Computed values

r2SCAN gives skutterudite RhAs3 a mean atomic volume of 19.2 Å3/atom. In experiments on it, the volume is 18.86 Å³/atom (diffraction).
r2SCAN predicts that Ca3ZrO5 (P21/c) has a mean atomic volume of 13.5 Å3/atom.